Simulation summary

With r²SCAN, we obtain for BaIrZn3 (P4/nmm) a V/N of 23 Å³ per atom.

Calculations on Ga4SnBi2Te (I-42m) with HSE06+D3 yield a V/N of 30 Å³ per atom.

Calculations on C10H22O2Sn (P-1) with r2SCAN+rVV10 yield a V/N of 8 Å³ per atom.

With r²SCAN, we obtain for Hf2ZrCu4Ge4 (Immm) a V/N of 15 Å³ per atom.

With r2SCAN+SOC, we obtain for NbSi4C5 (P3m1) a V/N of 11 Å³ per atom.

With r²SCAN, we obtain for Sc2Cu4Ga3Al (P-4m2) a V/N of 16 Å³ per atom.

Calculations on NaAuP (C2/m) with r²SCAN yield a V/N of 22 Å³ per atom.

With r2SCAN+rVV10, we obtain for Bi2SO5 (P1) a V/N of 14 Å³ per atom.

When unstrained ScSe (Fm-3m) is measured, the volume is 20.09 Å³/atom (diffraction). Calculations on rock-salt ScSe (Fm-3m) (-0.75% biaxial strain in the (110) plane) with GGA-PBEsol yield a V/N of 19 Å³ per atom.

With optB86b-vdW, we obtain for SbTe (P-3m1) a V/N of 32 Å³ per atom.

Measurements on PbO2 (P42/mnm) find a volume of 13.88 Å³/atom (diffraction). Calculations on β-PbO2 (P42/mnm) with r²SCAN yield a V/N of 14 Å³ per atom.

As measured, AuVS2 (P63/mmc) at ambient pressure has a volume of 16.49 Å³/atom (diffraction). Calculations on AuVS2 (R-3m) (at p = 5 GPa) with r²SCAN yield a V/N of 16 Å³ per atom.

With PET-OMat-S (machine-learned potential), we obtain for Au3GaTe4 (I-42m) a V/N of 31 Å³ per atom.

Calculations on Sr2CaV2O8 (R-3m) with r²SCAN yield a V/N of 14 Å³ per atom.

With HSE, we obtain for InPd6Te (P4/mmm) (under uniaxial strain of +1% in the [110] direction) a V/N of 16 Å³ per atom.

With SevenNet-0 (machine-learned potential), we obtain for Gd3Ag2Al (P4/mmm) a V/N of 25 Å³ per atom.

Calculations on Ta5Rh (Cmmm) with HISS yield a V/N of 17 Å³ per atom.

Calculations on NaAg5Po2F2 (I4/mmm) with r²SCAN yield a V/N of 21 Å³ per atom.

Calculations on TlAgMg2F6 (Fm-3m) with r²SCAN yield a V/N of 13 Å³ per atom.

Calculations on CsZn4BiAs2 (P4/mmm) (at p = 2 GPa) with HSE yield a V/N of 24 Å³ per atom.

With r2SCAN+rVV10, we obtain for KVH2Cl8 (P-1) a V/N of 24 Å³ per atom.

With r2SCAN+rVV10, we obtain for CsKI2 (R-3m) a V/N of 49 Å³ per atom.

With SevenNet-l3i5 (machine-learned potential), we obtain for LiAlSnS4 (I-4) a V/N of 24 Å³ per atom.

With vdW-DF2, we obtain for Ga2B2P3Sb (R3m) a V/N of 19 Å³ per atom.